DFT results

Formula & Symmetry & Case & Functional & Result & measured \\
\hline
ReB₂/AlAs(001) Schottky contact & - & - & r²SCAN & interface energy 3.03 J/m² & - \\
trigonal NaLiHfCl₆ & P-31c, no. 163 & - & r2SCAN+rVV10 & mean electron effective mass 5.90 electron masses & - \\
cubic Ti₃MoN₄ & Pm-3m, no. 221 & - & r²SCAN & electrons per atom (filled shells, Ti 3d) 2.5; band centre from the Fermi level (filled shells, Ti 3d) -4.04 eV; electrons per atom (filled shells, Mo 4d) 4.5; band centre from the Fermi level (filled shells, Mo 4d) -4.25 eV; electrons per atom (filled shells, N 2p) 4.2; band centre from the Fermi level (filled shells, N 2p) -5.87 eV & - \\
corundum-type gallium sesquioxide & - & - & HSE06 & volume 10 Å³ per atom & Ga2O3 (C2/m): volume = 10.44 Å³/atom (273 K, diffraction) \\
tetragonal Ag₂HgSiTe₄ & I-42m, no. 121 & - & r2SCAN+rVV10 & volume 31 Å³ per atom & - \\
orthorhombic BaSrMgAsP & Cmc2₁, no. 36 & - & r2SCAN+rVV10 & vibrational free energy (50 K) 29 meV/atom; vibrational free energy (100 K) 24 meV/atom; vibrational free energy (200 K) 3 meV/atom; vibrational free energy (298 K) -29 meV/atom; vibrational free energy (600 K) -170 meV/atom; vibrational free energy (1000 K) -417 meV/atom & - \\
Sc2LiCu2 & I4/mmm & on the lattice of Sc2PtCu2 & PBEsol & elastic constant C33 134.8 GPa; elastic constant C44 42.48 GPa; Poisson's ratio (Hill average) 0.322; longitudinal speed of sound in a polycrystal 5.282 km/s; transverse speed of sound in a polycrystal 2.707 km/s; elastic Debye temperature 360.8 K & - \\
orthorhombic Au₄Si & C222₁, no. 20 & - & r²SCAN & elastic constant (C44) 35.8 GPa; elastic constant (C55) 15.8 GPa; elastic constant (C66) 10.7 GPa & - \\
monoclinic CoNi₂ & Pm, no. 6 & - & r²SCAN & shear modulus 82.5 GPa; Young's modulus 220 GPa; Poisson ratio 0.33; density 9.22 g/cm³; hydrostatic bulk modulus 221 GPa; universal anisotropy index 0.80 & - \\
monoclinic SrZn₂(AsO₄)₂ & P2₁/c, no. 14 & self-trapped hole polaron & r²SCAN & trapping energy 0.87 eV; level above valence band 2.12 eV; distortion energy 1.25 eV & - \\
tetragonal TiPd₃Zn₂ & P4/mmm, no. 123 & - & r²SCAN & mean Bader charge (Ti) 1.34 e; mean Bader charge (Pd) -0.74 e; mean Bader charge (Zn) 0.44 e & - \\
orthorhombic In₄AsP₃ & Amm2, no. 38 & - & r²SCAN & band gap's slope at 300 K -0.31 meV/K; band gap's zero point shift -59 meV; band gap's shift at 300 K -123 meV; band gap's change from 0 to 300 K -64 meV; mean electronic permittivity 10.30 & - \\
tetragonal ThAl₁₂ & I4/mmm, no. 139 & - & r²SCAN & energy of the cheapest swap of two unlike atoms 2.93 eV & - \\
tetragonal Ca₂NiRh₄As₃ & P-4m2, no. 115 & - & r2SCAN + SOC & orbital moments (spins along c, Ni) 0.048 μB; orbital moments (spins along a, Ni) 0.072 μB & - \\
tetragonal BaSr₂GaO₄F & I4/mcm, no. 140 & barium-site vacancy (V(Ba)), at the chemical potential limit most favorable to the defect & r2SCAN with HSE06 band edges & formation energy with Fermi level at valence band top (charge +2) 4.01 eV; formation energy with Fermi level at valence band top (charge +1) 4.63 eV; formation energy with Fermi level at valence band top (charge 0) 3.79 eV; formation energy with Fermi level at valence band top (charge -1) 4.38 eV; formation energy with Fermi level at valence band top (charge -2) 5.81 eV & - \\
trigonal Ge₆SiC & P3m1, no. 156 & -3.6% (0001) biaxial strain, out-of-plane dimension fixed & GFN1-xTB (tight binding) & density of states within about 0.2 eV of the Fermi level 0.129 states/eV per atom; energy relative to the unstrained cell 35.66 meV/atom; mean in-plane stress, positive in tension -8.045 GPa & - \\
Ba₂BiSbO₆(10-14)/MgRh₂O₄(110) & - & - & r2SCAN+rVV10 & work of separation 2.22 J/m²; shortest distance across 2.00 Å; interface dipole -0.52 eV & - \\
SrCuMnS3 & P21/m & - & r²SCAN & states at the Fermi level 0.40 per eV per atom & - \\
monoclinic La₄N₂TeSe₂ & C2/m, no. 12 & - & r2SCAN+rVV10 and r2SCAN & electron Frohlich coupling 1.82; electron polaron binding 65 meV; electron polaron mass 1.1 m_e; mean longitudinal polar phonon 34 meV & - \\
OsSe2 & Pa-3 & - & r²SCAN & vibrational free energy (50 K) 37 meV/atom; vibrational free energy (100 K) 35 meV/atom; vibrational free energy (200 K) 20 meV/atom; vibrational free energy (298 K) -4 meV/atom; vibrational free energy (600 K) -121 meV/atom; vibrational free energy (1000 K) -336 meV/atom & - \\
rhombohedral HfCuAg₃Zn & R3m, no. 160 & - & r²SCAN & lowest optical phonon at the zone centre (negative if imaginary) -41.90 cm⁻¹ & - \\
Ta2V3P2 & C2/m & - & r²SCAN & mean Bader basin volume (Ta) 15.9 Å³; mean Bader basin volume (V) 10.8 Å³; mean Bader basin volume (P) 16.7 Å³ & - \\
skutterudite Co₂Sn₃Se₃ & - & - & r2SCAN shifted to the HSE06 gap & calculated onset above band gap 0.30 eV; onset of direct absorption at 10 per μm 1.78 eV; direct absorption at 589 nm 32 per μm; efficiency of an ideal solar cell 0.5 μm thick by direct absorption 23.0 % & - \\
Mg30ZnTiO32 & P4/mmm & - & r2SCAN+U & net magnetic moment 0.0 μB per atom & - \\
β-gallia-type Ga₂O₃(010) with a Re(0001) overlayer & - & - & r2SCAN+rVV10 & spacing 1.45 Å & - \\
monoclinic SrTe₂O₅ & P2₁/c, no. 14 & - & r²SCAN & energy above hull 0.0 meV/atom; cohesive energy 4.31 eV/atom; density 4.66 g/cm³; formation energy with spin-orbit coupling -1.734 eV/atom & - \\
tetragonal HfTe₄ & P4/mcc, no. 124 & - & r2SCAN+rVV10 & states at Fermi level with spin-orbit coupling 0.21 per eV per atom & - \\
tetragonal ScPt₅Ga & P4/mmm, no. 123 & - & r²SCAN & resistivity times mean free path along worst axis 17.5 ×10⁻¹⁶ Ω m² & - \\
hexagonal YRh₃B₂ & P6/mmm, no. 191 & - & r²SCAN & strongest Raman line 495 cm-1 & - \\
diamond cubic Si & Fd-3m & C on Si's site next to Zn on Si's site & r²SCAN & transition level above valence band (0/-1) 0.16 eV; transition level above valence band (-1/-2) 0.47 eV & - \\
tetradymite-type Bi₂Se₂Te & - & ε_biax = +1.5% in the (11-20) plane & rev-vdW-DF2 & mean electron effective mass 0.12 electron masses & - \\
NiIrZn & C2/m & - & r²SCAN & states at the Fermi level 0.59 per eV per atom & - \\